First-principles data

- La8Ir5Ag in I-4: r2SCAN, harmonic r2SCAN first phonon gap ω_top/ω_bottom (no gap = 1) 1, vibrational zero-point energy at the r²SCAN level 15.1 meV atom⁻¹, r2SCAN phonon entropy Sph(298 K) 713 J/(mol K)
- Y₃Co₂Ga in P4/mmm, lattice parameters set to Sc₃Co₂Ga values: PBEsol+DMFT electronic specific-heat coefficient γ 12.810 mJ/(mol K²)
- LiMgLa2Ru2Si4 in C222, +3% biaxial strain in the (001) plane: PBEsol+DMFT electronic specific-heat coefficient γ 18.13 mJ/(mol K²)
- Ba₄AgAl in P4/mmm: r2SCAN+rVV10 energy above the hull (EAH) 35 meV atom⁻¹, energy of cohesion 2.77 eV/atom, electronic density of states at the Fermi level N(EF) 0.73 per eV per atom, bare Sommerfeld coefficient 10.38 mJ/(mol K²), ρ 4.32 g/cm^3
- SrAg₃Mn₄O₁₂ in Im-3: r2SCAN+U energy above the hull (EAH) 39 meV atom⁻¹, electronic density of states at the Fermi level N(EF) 0.19 per eV per atom, bare Sommerfeld coefficient 9.2 mJ/(mol K²), ρ 6.43 g/cm^3
- Sr₂Ag₄In₃ in Cmce: r2SCAN energy above the hull (EAH) 64 meV atom⁻¹, energy of cohesion 2.78 eV/atom, electronic density of states at the Fermi level N(EF) 0.40 per eV per atom, bare Sommerfeld coefficient 8.55 mJ/(mol K²), ρ 7.17 g/cm^3
- Ni₂RhAl₄ in I4/mmm: PBEsol+DMFT electronic specific-heat coefficient γ 17.297 mJ/(mol K²)
- Y₂Zn₂O₅ in Pnma: PET-MAD, harmonic, on a structure that the potential relaxed and DFT didn't MLIP ratio of the top to the bottom of the first phonon gap (1 if gapless) 1.09, zero-point energy from a machine-learned potential 58.2 meV atom⁻¹, vibrational entropy at 298 K by a learned potential 199.8 J/(mol K)
- SnGeSi₂O₈ in Immm: r2SCAN frequency of the lowest Γ-point optical mode (negative values denote imaginary frequencies) 150.0 cm^-1, direction-averaged CLTE at room temperature 4.627 10⁻⁶/K, average Grüneisen parameter at room temperature 1.262, heat capacity at constant pressure (300 K) 193.8 J/(mol K), entropy at 298.15 K 143.4 J/(mol K)
- CaInTe₂ in P4/mmm: r2SCAN+rVV10 energy above the hull (EAH) 58 meV atom⁻¹, energy of cohesion 3.59 eV/atom, electronic density of states at the Fermi level N(EF) 0.28 per eV per atom, bare Sommerfeld coefficient 2.64 mJ/(mol K²), ρ 5.47 g/cm^3, E_form (SOC) -1.117 eV/atom
- Sc₄CI₂Br₃ in C2/m: r2SCAN+rVV10 energy above the hull (EAH) 16 meV atom⁻¹, energy of cohesion 4.64 eV/atom, electronic density of states at the Fermi level N(EF) 0.44 per eV per atom, bare Sommerfeld coefficient 10.5 mJ/(mol K²), ρ 4.68 g/cm^3, E_form (SOC) -1.442 eV/atom
- Hf8Ru3Pt in P4/mmm: PBEsol+DMFT electronic specific-heat coefficient γ 27.30 mJ/(mol K²)
- BaSr₂Ir in Cm: r2SCAN+rVV10 energy above the hull (EAH) 69 meV atom⁻¹, energy of cohesion 3.55 eV/atom, electronic density of states at the Fermi level N(EF) 0.54 per eV per atom, bare Sommerfeld coefficient 5.08 mJ/(mol K²), ρ 4.74 g/cm^3, E_form (SOC) -0.084 eV/atom
- NdScGe in I4/mmm: r2SCAN energy above the hull (EAH) 0.0 meV atom⁻¹, electronic density of states at the Fermi level N(EF) 0.49 per eV per atom, bare Sommerfeld coefficient 3.48 mJ/(mol K²), ρ 5.84 g/cm^3, total magnetic moment μ_tot excluding 4f electrons 1 μB per formula unit
- lanthanum nickel carbide in Amm2: r2SCAN SC gap 1.6 meV, superconducting gap spread 47 %, superconducting London penetration depth 83 nm, ξ 24 nm, electronic heat capacity coefficient renormalised by electron-phonon coupling 8.5 mJ/(K² mol of formula units), N(EF) for both spins 0.51 per eV per atom; vs observed: Sommerfeld coefficient 7.72 mJ/(mol K²) (from 3.5 to 20 K, from the heat capacity, on a polycrystal)
- RuRhNi3Al5 in P4mm: PBEsol+DMFT electronic specific-heat coefficient γ 11.83 mJ/(mol K²)
- Ca₂Pd₃Bi₂ in C2/m: r2SCAN energy above the hull (EAH) 72 meV atom⁻¹, energy of cohesion 3.66 eV/atom, electronic density of states at the Fermi level N(EF) 0.44 per eV per atom, bare Sommerfeld coefficient 7.28 mJ/(mol K²), ρ 8.41 g/cm^3, E_form (SOC) -0.627 eV/atom
- Cu10Sn3 with Bi on 1 of 6 Sn sites: r2SCAN relative volume of formation -9.01 %, enthalpy of formation from the elements 0.0461 eV/atom, energy with respect to the most stable combination of other phases 0.066 eV/atom
- YIn in Pnma: r2SCAN energy above the hull (EAH) 37 meV atom⁻¹, energy of cohesion 3.84 eV/atom, electronic density of states at the Fermi level N(EF) 0.53 per eV per atom, bare Sommerfeld coefficient 2.50 mJ/(mol K²), ρ 6.26 g/cm^3
- Zr₂NiZn in P4/mmm: r2SCAN energy above the hull (EAH) 92 meV atom⁻¹, energy of cohesion 4.67 eV/atom, electronic density of states at the Fermi level N(EF) 0.64 per eV per atom, bare Sommerfeld coefficient 6.04 mJ/(mol K²), ρ 7.31 g/cm^3
- CsCl-type lithium auride (LiAu): r2SCAN energy above the hull (EAH) 0.0 meV atom⁻¹, energy of cohesion 3.03 eV/atom, electronic density of states at the Fermi level N(EF) 0.22 per eV per atom, bare Sommerfeld coefficient 1.04 mJ/(mol K²), ρ 11.44 g/cm^3, E_form (SOC) -0.524 eV/atom
- Ac₄AlTe₃ in Pm-3m: r2SCAN+rVV10 energy above the hull (EAH) 20 meV atom⁻¹, energy of cohesion 4.75 eV/atom, electronic density of states at the Fermi level N(EF) 0.28 per eV per atom, bare Sommerfeld coefficient 5.28 mJ/(mol K²), ρ 7.33 g/cm^3, E_form (SOC) -1.414 eV/atom
- Zr3CoGa5 in P-62m: r2SCAN energy above the hull (EAH) 0.0 meV atom⁻¹, energy of cohesion 4.62 eV/atom, electronic density of states at the Fermi level N(EF) 0.36 per eV per atom, bare Sommerfeld coefficient 7.74 mJ/(mol K²), ρ 7.56 g/cm^3
- GdFeSi in P4/nmm: r2SCAN energy above the hull (EAH) 44 meV atom⁻¹, energy of cohesion 4.97 eV/atom, electronic density of states at the Fermi level N(EF) 0.49 per eV per atom, bare Sommerfeld coefficient 3.42 mJ/(mol K²), ρ 7.23 g/cm^3
- La₂Ru₂CP₂ in C2/m: r2SCAN energy above the hull (EAH) 19 meV atom⁻¹, energy of cohesion 6.00 eV/atom, electronic density of states at the Fermi level N(EF) 0.53 per eV per atom, bare Sommerfeld coefficient 8.82 mJ/(mol K²), ρ 7.14 g/cm^3
- Hf₂Fe₇ in C2/m: PBEsol+DMFT electronic specific-heat coefficient γ 128.43 mJ/(mol K²)
- FeGa in Pm-3m: PBEsol+DMFT electronic specific-heat coefficient γ 17.674 mJ/(mol K²)
- Ti3Cu4 in I4/mmm: PBEsol+DMFT electronic specific-heat coefficient γ 16.226 mJ/(mol K²)
- ScNb6Sn5 in R-3m: r2SCAN energy above the hull (EAH) 0.0 meV atom⁻¹, energy of cohesion 5.22 eV/atom, electronic density of states at the Fermi level N(EF) 0.37 per eV per atom, bare Sommerfeld coefficient 10.3 mJ/(mol K²), ρ 8.02 g/cm^3, E_form (SOC) -0.311 eV/atom
- LuCu₆Se₈ in Fm-3m: PBEsol+DMFT electronic specific-heat coefficient γ 8.07 mJ/(mol K²)
- La₂NiIr₃As₄ in P-4m2: r2SCAN energy above the hull (EAH) 26 meV atom⁻¹, energy of cohesion 5.42 eV/atom, electronic density of states at the Fermi level N(EF) 0.49 per eV per atom, bare Sommerfeld coefficient 11.5 mJ/(mol K²), ρ 10.84 g/cm^3, E_form (SOC) -0.873 eV/atom
- ScNi₂Ga in P6₃/mmc: r2SCAN energy above the hull (EAH) 19 meV atom⁻¹, energy of cohesion 4.61 eV/atom, electronic density of states at the Fermi level N(EF) 0.71 per eV per atom, bare Sommerfeld coefficient 6.72 mJ/(mol K²), ρ 6.76 g/cm^3